Calculated properties

* rhombohedral AlSiTe (R-3m): r2SCAN and r2SCAN+rVV10 static εr 9.4
* rhombohedral Sr₂NI (R-3m): r2SCAN and r2SCAN+rVV10 static εr 13.6
* monoclinic Ti₁₆O₃₁ (Cm): PBEsol+U static εr 67.2
* tetragonal SnCdBeSiP₄ (I-4): r²SCAN static εr 12.1
* rhombohedral BiCa₂SbO₆ (R-3): r2SCAN+D3(BJ)-ATM static εr 22.6
* Sb2Si2O7 (C2/m): GGA-PBEsol (remark: doubtful: it relaxed to a cell whose proportions differ from the given one's by over 8%) static εr 21.4
* tetragonal CaC₄Se₄ (I4₁/amd): GGA-PBEsol (remark: doubtful) static εr 11.8
* CaFe2O4-type Dy₂BaO₄: r²SCAN static εr 18.2
* monoclinic TiCu₃O₄ (P2₁/c): r2SCAN+U and HSE06 static εr 27.4
* rhombohedral TaLaCa₂O₆ (R-3): GGA-PBEsol static εr 29.1; vs experimental value: Ca(La0.5Ta0.5)O3 (alloy, perovskite, P21/c): static permittivity = 23 (ceramic, microwave frequency)
* pyrochlore Ti₂Y₂O₇: r²SCAN static εr 218.0
* tetragonal Cd₂SbI (I-42d): GGA-PBEsol (remark: doubtful) static εr 13.5
* tetragonal Ga₅AgSe₄S₄ (P-42m): r²SCAN static εr 9.6
* hexagonal FeCa₆N₅ (P6₃/mcm): r2SCAN and HSE06 static εr 13.5
* monoclinic ordered Sc₀.₃₇₅In₀.₃₇₅Al₀.₂₅N (P2/m), -3% uniaxial strain along [010], other dimensions held: GGA-PBEsol static εr 44.2
* hexagonal RbGe (P-62m): r²SCAN (remark: doubtful) static εr 8.2
* Mg3AsCl3 (Pm-3m): GGA-PBEsol static εr 17.9
* wurtzite ZnS (P6₃mc): GGA-PBEsol static εr 8.8; vs experimental value: ZnS (F-43m): static permittivity = 8.9 (300 K, oscillator fit to infrared reflectivity)
* orthorhombic ZnNa₂Br₄ (Pnma): r2SCAN and r2SCAN+rVV10 static εr 5.0
* tetragonal In₂CdSiAs₄ (I-42m): r2SCAN and r2SCAN+rVV10 static εr 14.8
* InGeSe3 (P-31m): r2SCAN and r2SCAN+rVV10 static εr 13.8
* orthorhombic W₃Lu₂O₁₂ (Pbcn): r²SCAN static εr 6.2
* rhombohedral FeBiO₃ (R3c): PBEsol+U static εr 44.8; vs experimental value: static permittivity = 40 (300 K, at 9.4 GHz)
* tetragonal ordered MgSe₀.₅Te₀.₅ (I-42d), -2.4% biaxial strain in the (001) plane: r²SCAN static εr 7.0
* rhombohedral HfCuLiBr₆ (R3): GGA-PBEsol static εr 7.9
* wurtzite-stannite ZnCu₂GeS₄: r²SCAN static εr 9.8
* MgInAlTe4 (I-4), +2% uniaxial strain along [100], other dimensions held: GGA-PBEsol static εr 11.0
* trigonal MgKAsCl₆ (P312): r²SCAN static εr 11.4
* K2TiH6 (P-62m), on the lattice of K2HfH6: r²SCAN static εr 12.6
* tetragonal Cu₂SrO₂ (I4₁/amd): r²SCAN static εr 13.6
* tetragonal ordered In₀.₈Al₀.₂P (I-4m2): GGA-PBEsol (remark: doubtful) static εr 13.3
* tetragonal AuLa₂LiO₂Se₂ (P-4m2), +0.8% biaxial strain in the (001) plane: GGA-PBEsol (remark: doubtful) static εr 22.6